DFT results

Crystal & Symmetry & System & Method & Remark & Result & experiment \\
\hline
Cl$_{6}$CrRu & P-31m & - & r2SCAN+U & the magnetic order is undecided & magnetization M 0.00 μB per atom & - \\
LaB5O9 & P21/c & - & r2SCAN & - & cell volume per atom 9.9 Å³ per atom & volume = 9.90 Å³/atom (diffraction) \\
RaBaSn2O6 & P4/mmm & - & r2SCAN & - & DOS effective mass of electrons m$_{de}$ 0.18 mₑ; m*$_{e}$ along the lightest axis 0.18 mₑ; heaviest principal electron mass 0.18 mₑ; vertical energy gap from the conduction band edge to the next band up 4.06 eV; hole density-of-states effective mass 7.71 mₑ; hole effective mass in the lightest direction 2.05 mₑ & - \\
Ag$_{3}$HgRbS$_{2}$ & P-3m1 & - & r2SCAN & - & density 5.32 g/cm^3; decomposition energy (negative if stable) 59 meV atom⁻¹; E$_{coh}$ per atom 2.64 eV atom⁻¹ & - \\
PbCuSeF & P4/nmm & - & HSE06, on the structure from r2SCAN+rVV10 & - & ion-clamped dielectric constant from the HSE06 hybrid functional 8.28 & - \\
CrLi$_{4}$MnO$_{6}$ & C2 & - & r2SCAN+U & - & theoretical direct gap E$_{g}$^dir 1.03 eV & - \\
MnMo2O7 & R-3 & - & PBE+U & - & density 2.71 g/cm^3 & - \\
delafossite CuInO$_{2}$ & R-3m & - & PBEsol & - & cell volume per atom 13.6 Å³ per atom & volume = 13.60 Å³/atom (diffraction) \\
Mg3Al2O6 & C2/m & - & time-dependent LDA & - & energy of the dominant peak in the electron energy-loss spectrum from time-dependent DFT 23.9 eV & - \\
ordered Hf$_{0.75}$Zr$_{0.25}$AlN$_{2}$ & P-3m1 & - & PET-OMat-S (machine-learned potential) & - & elastic constant C$_{44}$ 120.0 GPa; frequency of the highest optical mode at Γ in the computed cell 679.8 1/cm; ZrAlN$_{2}$–HfAlN$_{2}$ mixing energy (P-3m1 endmembers as reference) -1.350 meV atom⁻¹; VRH Poisson's ratio 0.222; polycrystalline P-wave velocity 7.297 km s⁻¹; polycrystalline transverse sound velocity 4.363 km s⁻¹ & - \\
AgF$_{4}$Na & C2/m & - & r2SCAN & - & theoretical direct gap E$_{g}$^dir 1.86 eV & - \\
AuCl$_{3}$Cs & P4/mbm & - & r2SCAN+rVV10 & - & ΔH$_{f}$ -1.31 eV atom⁻¹ & - \\
LaAcPt2Si2 & P-6m2 & - & PBEsol & - & density 9.99 g/cm^3; total DOS at the Fermi energy 0.75 per eV per atom & - \\
MgGeSi & R3m & - & PBEsol & - & theoretical bandgap energy 0.00 eV & - \\
K$_{2}$LaNbO$_{6}$ & P-42$_{1}$m & - & r2SCAN & - & cell volume per atom 16.2 Å³ per atom & - \\
LuCuAs2 & P4/nmm & - & HSE06 & - & theoretical bandgap energy 0.00 eV & - \\
AgAuBr$_{2}$ & Pccm & - & r2SCAN & - & CBM effective mass 0.44 mₑ & - \\
Sr2TaMoO6 & P21/c & - & r2SCAN+U & - & magnetization M 0.00 μB per atom & - \\
BLiO$_{2}$ & Pna2$_{1}$ & - & r2SCAN & - & ΔH$_{f}$ -2.54 eV atom⁻¹ & BLiO2 (P21/c): formation enthalpy = -243.4 kcal/mol (298 K, solution calorimetry) \\
YCoSi3 & Cmcm & - & r2SCAN & - & ΔH$_{f}$ -0.56 eV atom⁻¹ & - \\
berndtite (S$_{2}$Sn) & P-3m1 & -1% equibiaxial strain in (0001) & PBE+D3 & - & theoretical E$_{g}$^dir 1.858 eV & unstrained S2Sn (CdI2 type (C6), P-3m1): smallest direct gap = 2.88 eV (direct transition, optical absorption) \\
ordered Zr$_{0.5}$Ti$_{0.5}$WN$_{2}$ & I-4m2 & - & PBEsol & - & cell volume per atom 10.2 Å³ per atom & - \\
F$_{6}$PbRa$_{2}$ & Imm2 & - & HSE06 & - & cell volume per atom 20.5 Å³ per atom & - \\
B$_{4}$LiNb & P6/mmm & - & r2SCAN & - & density 4.26 g/cm^3; E$_{coh}$ per atom 5.98 eV atom⁻¹; total DOS at the Fermi energy 0.10 per eV per atom & - \\